Calculated properties

When O4Rb4Sn (P212121, #19) (temperature: 300) is calculated with r²SCAN, the phonon thermal conductivity along the c axis at 300 K from r2SCAN Boltzmann transport calculations is 0.47 W/m-K.
We ran r2SCAN+rVV10 on MgSe3Zn2 (Cmc21, #36) (temperature: 300) and found that its phonon thermal conductivity along the c axis at 300 K from r2SCAN Boltzmann transport calculations is 12.98 W/m-K. Experiment gives MgSe3Zn2 (alloy, P63mc) a thermal conductivity of 2.287 W/(m K) (295 K, photopyroelectric calorimetry).
We ran r2SCAN+rVV10 on Cu2CdSiTeSe3 (Cm) (temperature: 300, grain: 1) and found that its phonon thermal conductivity along the c axis at 300 K from r2SCAN Boltzmann transport calculations is 3.10 W/m-K.
We ran r²SCAN on Zn2SiO4 (I-42d) (temperature: 300) and found that its phonon thermal conductivity along the c axis at 300 K from r2SCAN Boltzmann transport calculations is 11.08 W/m-K.
We ran r²SCAN on OSc2Se2 (Pnma, #62) (temperature: 300) and found that its phonon thermal conductivity along the c axis at 300 K from r2SCAN Boltzmann transport calculations is 3.24 W/m-K.
We ran r²SCAN on AgScTe2 (P63mc, #186) (temperature: 300) and found that its phonon thermal conductivity along the c axis at 300 K from r2SCAN Boltzmann transport calculations is 0.92 W/m-K.
When Al2CTe (I-42d) (temperature: 300) is calculated with r²SCAN, the phonon thermal conductivity along the c axis at 300 K from r2SCAN Boltzmann transport calculations is 22.69 W/m-K and the r2SCAN isotope effect P = (κ_pure − κ_nat)/κ_nat on the lattice thermal conductivity at 300 K is 6.2 %.
When MgCdS2 (P3m1) (temperature: 300) is calculated with r2SCAN+rVV10, the phonon thermal conductivity along the c axis at 300 K from r2SCAN Boltzmann transport calculations is 5.00 W/m-K.
We ran r2SCAN+rVV10 on InGa3As4 (I-42m) (temperature: 300) and found that its phonon thermal conductivity along the c axis at 300 K from r2SCAN Boltzmann transport calculations is 21.01 W/m-K.
We ran r²SCAN on MgCo2O4 (Fd-3m) (temperature: 300, grain: 1000) and found that its phonon thermal conductivity along the c axis at 300 K from r2SCAN Boltzmann transport calculations is 64.24 W/m-K.
We ran r2SCAN+rVV10 on zinc-blende CdSe (F-43m, #216) (temperature: 300) and found that its phonon thermal conductivity along the c axis at 300 K from r2SCAN Boltzmann transport calculations is 7.08 W/m-K. When CdSe (hexagonal, P63mc) is measured, the thermal conductivity is 6.9 W/(m K) (single crystal, along c, undoped).
When CuHg2AlTe4 (I-4) (temperature: 300) is calculated with r²SCAN, the phonon thermal conductivity along the c axis at 300 K from r2SCAN Boltzmann transport calculations is 1.26 W/m-K.
We ran r2SCAN+rVV10 on Ga2Te5 (C2/m, #12) (temperature: 300) and found that its phonon thermal conductivity along the c axis at 300 K from r2SCAN Boltzmann transport calculations is 1.18 W/m-K.